Computed values

| Crystal | Space group | System | lab value | Theory | Volume per atom [A^3/atom] |
|---|---|---|---|---|---|
| orthorhombic copper germanium selenide | - | uniaxial strain ∥ [010]: +2.25% | unstrained Cu2GeSe3 (Cc): volume 21.48 Å³/atom (293 K, diffraction) | PET-OMat-S (machine-learned potential) | 23 |
| InGa2P2Sb | Imm2 | -1.5% uniaxial strain along [010] | - | r2SCAN meta-GGA | 24 |